Compound; Symmetry; Case; Functional; Volume [Å^3/atom]; experimental value
Ru2Si3; Pbcn; -; hybrid DFT (HSE06); 13.5; volume 13.45 Å³/atom (diffraction)
ZnP₃Br₂; I4̄2d, No. 122; -; DFT (r2SCAN); 33.5; -
Na₃AuH₄; Pmn2₁, No. 31; -; DFT (r2SCAN); 14.6; -
TiNbCN; P3̄m1, No. 164; -; DFT-PBEsol; 10.5; -
V₃Mo₂; R3̄m, No. 166; -; DFT (r2SCAN); 14.1; -
RuC4O4I2; C2/c; -; r2SCAN+rVV10; 21.6; -
ScAuZnIn; F-43m; -; DFT (r2SCAN); 18.5; -
Ta6Zn7; R-3m; -; DFT (r2SCAN); 15.3; -
Rb₂SiH₆; Fm3̄m, No. 225; -; PET-OMAD-S (machine-learned potential); 14.2; -
C3H2AgN3O2; P21/c; -; r2SCAN+rVV10; 11.0; volume 11.56 Å³/atom (120 K, diffraction)
Ba₃Mg₃In₂Ga; P6̄2m, No. 189; +1% biaxial strain in the (11-20) plane; HSE03; 33.3; -
(NH₄)₂Mn(H₂P₂O₇)₂·2H₂O; P1̄, No. 2; -; r2SCAN+U+rVV10; 9.3; volume 9.83 Å³/atom (diffraction)